First-principles data

## Ti3O4 (Cmcm)
the learned potential PET-MAD, at its own relaxed structure and not DFT's results
equilibrium volume predicted by a machine-learned interatomic potential: 9.78 A^3/atom
E_f (MLIP energies, MLIP-relaxed geometries): -3.017 eV/atom
machine-learned force field energy above the hull of competing phases at MLFF-optimised geometries: 75 meV per atom

## NaFeO2 (C2/m)
GGA-PBE results
largest atomic spin magnetic moment: 3.802 μ_B
measured: NaFeO2 (β, Pna21): ordered moment = 4.2 μB (for Fe, 290 K)

## Ba2Cu2CdS4 (P-4m2)
r²SCAN results
average volume per atom: 22.3 A^3/atom

## BaCr2P2 (I4/mmm)
r²SCAN results
density ρ: 4.90 g cm⁻³
ΔE vs. competing phases: -96 meV per atom
cohesive energy: 4.00 eV/atom
density of states at the Fermi level: 0.52 per eV per atom

## delafossite CuAlO2 (R-3m)
GGA-PBEsol results
remark: doubtful
directional harmonic mean hole mass ⟨1/m_h*⟩⁻¹: 2.252 m0
measured: hole mass = 0.6 m_e (delafossite 3R, single crystal, in the basal plane, 300 K, ARPES)

## shandite Rh3Sn2S2 (R-3m)
r2SCAN+rVV10 results
remark: the magnetic order is undecided
highest magnetic moment on any atom: 0.14 μ_B
spontaneous magnetization: 0.05 T
modulus of the electron spin polarization P(E_F): 5 %
energetic preference for ferromagnetism over the lowest-lying alternative ordering: 3 meV per magnetic atom

## SeI3Br2 (Pmm2)
r2SCAN+rVV10 results
computed E_gap: 0.00 eV

## GaBPSb (P3m1)
GGA-PBEsol results
shear sound speed (polycrystalline): 3.578 km/s
Debye temperature from elastic wave velocities: 441.8 K

## Sn2TeCl2 (R-3m)
r²SCAN results
electronic dielectric permittivity ε_el (r2SCAN meta-GGA): 8.90

## NaMoF4 (P2/c)
r²SCAN results
density ρ: 3.93 g cm⁻³
ΔE vs. competing phases: 26 meV per atom
cohesive energy: 4.43 eV/atom

## Li2HgPb (P4/mmm)
GGA-PBEsol results
logarithmic average phonon frequency ω_log: 7.2 meV
clean-limit London penetration depth: 33 nm
intrinsic coherence length ξ_0: 526 nm
superconducting gap variation over the Fermi surface: 23 %
λ⟨ω²⟩: 138 meV²

## Mo2CAl (P-6m2), on the lattice of Mo2CSi
GGA-PBE results
electronic DOS in a window of about ±0.2 eV centered on the Fermi energy: 0.546 states/eV per atom
mean Fermi speed: 3.618 10⁵ m/s

## LiBaTaSe4 (I-4)
r2SCANh results
magnetization M: 0.00 μB/atom

## Hf2TiC2N (P3m1)
GGA-PBEsol results
formation enthalpy: -1.29 eV/atom

## NaAlSiS4 (I222)
r²SCAN results
remark: without LO-TO splitting
top zone-centre optical mode: 571 cm⁻¹

## BaTiF6 (R-3m)
r2SCAN+rVV10 results
density ρ: 4.43 g cm⁻³
ΔE vs. competing phases: -99 meV per atom
cohesive energy: 5.57 eV/atom

## SiSe (Cmcm)
vdW-DF-cx results
formation enthalpy: -0.25 eV/atom

## NaLaSe2 (R-3m)
HSEsol results
computed smallest direct band-gap energy E_g,dir: 3.37 eV
density ρ: 4.78 g cm⁻³
ΔE vs. competing phases: -35 meV per atom

## AlHSe (Pnnm)
r2SCAN+rVV10 results
density ρ: 3.15 g cm⁻³
ΔE vs. competing phases: 29 meV per atom
cohesive energy: 3.48 eV/atom

## BaSrNb2O6 (P4/mmm)
r2SCAN, for the best-conducting or the mean polarisation results
lowest plasmon energy (best-conducting or mean polarization): 2.17 eV

## cubic CsClO4 (F-43m)
HSE results
computed E_gap: 7.26 eV

## K2Li3LuO4 (P-1)
r²SCAN results
average volume per atom: 13.7 A^3/atom

## RhIr3Ge2Si2 (Pm)
r²SCAN results
formation enthalpy: -0.58 eV/atom

## Ta2V3Os (R-3m)
PBEsol with the coupling to phonons results
electronic specific heat coefficient γ: 13.02 mJ/(mol K²)

## Sr9FeO10 (Pmmm), double counting: following, kelvin: 600
PBEsol+DMFT at 600 K, paramagnetic results
DMFT spectral gap in the paramagnetic state: 1.6 eV
largest long-time local moment (z component, paramagnetic DMFT): 3.8 μ_B
largest DMFT instantaneous on-site magnetic moment (z component): 3.84 μ_B

## HfWN2 (P-6m2)
GGA-PBEsol results
remark: doubtful
phonon-limited basal-plane resistivity at room temperature: 24.39 μΩ·cm
phonon resistivity ρ_ph parallel to c at room temperature: 234.6 μΩ·cm
electron-phonon coupling parameter: 0.144
mean free path of electrons at room temperature: 13.71 nm

## Sn3SF4 (R3)
r²SCAN results
average volume per atom: 20.0 A^3/atom

## HfZrSSe3 (Pm), atomically thin sheet, 1L
SevenNet-l3i5+D3(BJ) (machine-learned potential) results
energy of cleavage: 0.41 J m⁻²

## V2O5 (Pbcm)
r2SCAN+rVV10 results
density ρ: 4.27 g cm⁻³
ΔE vs. competing phases: 29 meV per atom
cohesive energy: 5.92 eV/atom
measured: V2O5 (Pmmn): density = 3.4 g/cm³ (given as relative density), cohesive energy = 5.56 eV per atom

## NiCu2 (Fm-3m)
LDA results
lowest Γ-point phonon frequency excluding acoustic modes (imaginary reported as negative): 197.8 cm⁻¹

## KLiTa2O6 (R3), +2% [0001] uniaxial strain
SevenNet-l3i5 (machine-learned potential) results
remark: doubtful
strain energy E_s: 2.850 meV per atom
uniaxial tensile stress (negative in compression): 3.564 GPa

## BaUO2Br6 (P1), window: 200 232
GGA-PBEsol results
strongest IR peak position (200–232 cm⁻¹): 226 cm⁻¹
integrated intensity of the strongest infrared band in the 200–232 cm⁻¹ region: 79 km/mol per formula unit
integrated infrared intensity per unit volume over the 200–232 cm⁻¹ region: 0.24 km/mol per Å³
IR intensity ratio I_max(200–232 cm⁻¹)/I_total(full spectrum): 4 %
highest Γ-point phonon frequency without LO–TO splitting: 835 cm⁻¹